First-principles data

1. rhombohedral LiFeF4 [R-3]: r²SCAN largest atomic magnetic moment 3.99 Bohr magnetons, magnetization 0.00 T, min(E_non-FM) − E_FM -119 meV per magnetic atom
2. monoclinic copper ferrite [C2/c]: r²SCAN ρ 5.45 g/cc, E_compound − E_competing phases 27 meV/atom, cohesive energy 4.91 eV per atom [measured: CuFe2O4 (phase not stated): density = 5.42 g/cm³ (X-ray density)]
3. monoclinic magnesium gallium selenide [Pc]: HSE06 calculated minimum direct band gap 2.94 eV [measured: MgGa2Se4 (defect chalcopyrite-like, tetragonal, I-4): band gap = 2.96 eV (powder, 300 K, UV-Vis-NIR diffuse reflectance)]
4. β-gallium selenide, freestanding sheet, 2L: LDA valence band maximum below the vacuum level 5.71 eV [measured: GaSe (P-6m2): surface ionisation energy = 5.4 eV (ultraviolet photoemission in ultrahigh vacuum)]
5. rhombohedral KCd2IO6 [R3]: r²SCAN calculated E_gap 1.87 eV
6. monoclinic rhenium pentachloride [C2/c]: r2SCAN+rVV10 ρ 4.21 g/cc, E_compound − E_competing phases 25 meV/atom, cohesive energy 3.26 eV per atom [measured: ReCl5 (P21/c): density = 3.98 g/cm³]
7. monoclinic TlCdO2Cl [P2_1/m], spin polarization neglected: rev-vdW-DF2 average volume per atom 18.0 Å^3/atom
8. tetragonal yttrium dicarbide, pressure: 12 GPa: PBEsol average volume per atom 12.4 Å^3/atom [measured: YC2 (I4/mmm) at ambient pressure: volume = 13.95 Å³/atom (diffraction)]
9. orthorhombic MnCo2B4 [Immm]: r²SCAN heat of formation -0.28 eV per atom
10. monoclinic Cs2TiSe3 [C2/m]: PBE ρ 3.73 g/cc, cohesive energy 3.73 eV per atom
11. 21R-SiC [R3m]: PET-OMAD-S (machine-learned potential) average volume per atom 10.3 Å^3/atom [measured: SiC (P3m1): volume = 10.35 Å³/atom (diffraction)]
12. triclinic Ag2FeTeO6 [P1]: r²SCAN largest atomic magnetic moment 3.19 Bohr magnetons, min(E_non-FM) − E_FM -12.9 meV per magnetic atom
13. tetragonal BaSrCa2 [P4/mmm]: r²SCAN ρ 2.44 g/cc, density of states at the Fermi level 1.62 per eV per atom
14. monoclinic Hg3(SO4)S2 [Cm]: HSE06 calculated E_gap 2.87 eV
15. NaZnSb [P4/nmm]: PBEsol product of resistivity and electron mean free path along the c direction 394.0 10⁻¹⁶ Ω m²
16. AlSb [F-43m], at 4 GPa: PBEsol calculated lowest direct band-gap energy E_dir 1.965 eV [measured: AlSb (F-43m): smallest direct gap = 2.22 eV (single crystal, 300 K, p-type, electroreflectance)]
17. tetragonal BaCuTeF [P4/nmm]: an independent-particle absorption spectrum (r2SCAN+rVV10, shifted to HSE06's gap) birefringence (λ = 589 nm) 0.284, refractive index n (λ = 589 nm) 2.68, calculated absorption onset relative to the band gap 0.70 eV
18. tetragonal PTO, pressure: 5 GPa: PBEsol ΔV/V_0 -5.208 %
19. cubic zinc telluride, biaxial ε_∥ = +0.5%, (001) plane: WC directionally averaged hole effective mass (harmonic mean) 0.176 m₀ [measured: unstrained ZnTe (F-43m): hole mass = 0.6 m_e (300 K)]
20. GaInN2 [R-3m]: revPBE average volume per atom 11.5 Å^3/atom
21. scheelite-type BaMoO4 [I41/a]: PBEsol bulk modulus B_0 63 GPa [measured: bulk modulus = 56 GPa (scheelite, high-pressure synchrotron powder X-ray diffraction)]
22. cubic WMo2Ru [Fm-3m]: PBE second-order elastic constant C44 110.3 GPa, Poisson's ratio ν_H in the Hill approximation 0.351, polycrystalline longitudinal sound velocity 5.522 km s⁻¹, S-wave velocity of the polycrystalline material 2.643 km s⁻¹, Debye temperature from elastic wave velocities 354.9 K
23. α-TeO2 [P41212]: r2SCAN+D4 ρ 6.00 g/cc, E_compound − E_competing phases -64 meV/atom [measured: density = 6 g/cm³ (paratellurite, 293 K)]
24. cubic Rh3Pb3Sn4 [Im-3m]: r²SCAN ρ 10.55 g/cc, cohesive energy 4.05 eV per atom, density of states at the Fermi level 0.428 per eV per atom
25. tetragonal Li2Sr2MnO4F3 [P-42_1m]: r2SCAN+U net magnetization 0.00 Bohr magnetons per atom
26. hexagonal NbSeBr [P6_3mc]: optB86b-vdW net magnetization 0.00 Bohr magnetons per atom
27. Gd4Ga2O [I4/mmm]: r²SCAN largest atomic magnetic moment 7.14 Bohr magnetons, magnetization 0.02 T, absolute DOS spin polarization at E_F 40 %, min(E_non-FM) − E_FM -24 meV per magnetic atom
28. (NH4)3Si4H8Cl3 [P2]: r2SCAN+rVV10 calculated E_gap 3.16 eV
29. tetragonal LiBa2Sb3 [I4mm]: r2SCAN+rVV10, from the optical spectrum Drude plasma frequency 4.70 eV
30. orthorhombic NaIn2Sb [P2_12_12_1]: r²SCAN net magnetization 0.00 Bohr magnetons per atom
31. CsBiP2S6 [P-1]: HSE06 calculated minimum direct band gap 3.22 eV
32. cubic Ti4Ni5Sb4 [P-43m]: r²SCAN ρ 7.62 g/cc, cohesive energy 4.49 eV per atom, density of states at the Fermi level 0.75 per eV per atom